Within r2SCAN+U+rVV10, triclinic Ag6CuCl12 (space group P-1, triclinic) is found to have a net magnetic moment μ of 0.05 μB/atom.

a sodium fluoride (100)/barium telluride (100) stack, lattice match 2 was studied in r2SCAN+rVV10, where its work per unit area to separate the interface into two free surfaces equals 0.325 J/m², its shortest nearest-neighbour distance across the interface equals 2.88 Å and its interface dipole equals -0.979 eV.

Within r2SCAN, the 119Sn nuclear gamma resonance (NGR) spectrum of tetragonal Sr3Sn2O7 (space group I4/mmm, tetragonal) is found to have a Sn Mössbauer isomer shift with respect to CaSnO3 or SnO2 of 0.01 mm/s, a quadrupole splitting ΔE_Q of Sn of 0.31 mm/s, a principal EFG component V_zz at the Sn site of -3.69 ×10²¹ V/m² and an electric field gradient asymmetry η at the tin nucleus of 0.00.

Within AM05, InP (space group Cmc21) is found to have a volume of 25.9 Å³/atom. Experimentally, InP (F-43m) has a volume of 25.41 Å³/atom (diffraction).

monoclinic La8Pd2Se2S3O (space group C2/m, monoclinic) was studied in PBEsol, where its formation energy per atom equals -1.79 eV atom⁻¹.

Within r2SCAN with HSE06 band edges, Cu on Li's site in LiH (space group Fm-3m) is found to have a number of singly occupied orbitals in the +3 charge state of 1, a number of singly occupied orbitals in the +2 charge state of 0.00, a number of singly occupied orbitals in the +1 charge state of 1 and a number of singly occupied orbitals in the 0 charge state of 0.00.

Within r2SCAN, KBaHg4 (space group Imm2) is found to have a ħω_p of 3.16 eV, a Fermi velocity v_F (rms) of 4.32 ×10⁵ m/s, a ρλ of 23.7 ×10⁻¹⁶ Ω m², a smallest intraband plasma frequency of 2.99 eV, a ħω_p (max) of 3.29 eV and a ρ × λ (best axis) of 23.3 ×10⁻¹⁶ Ω m².

Within r2SCAN with HSE06 band edges, silicon on the vanadium site in orthorhombic gallium vanadate (space group Cmcm, orthorhombic) is found to have a ZPL energy for electron capture by the 0 charge state of 3.00 eV, a Franck–Condon relaxation energy on electron trapping by the 0 charge state of 1.03 eV, an average phonon energy ⟨ħω⟩ for electron trapping at a defect of charge 0 of 72 meV, a lower bound on the Huang–Rhys factor S for electron capture in charge state 0 of 14.2, a classical CC-diagram barrier to nonradiative electron trapping by a defect of charge 0 of 0.95 eV and an E_em (radiative e⁻ capture, initial charge 0) of 1.97 eV.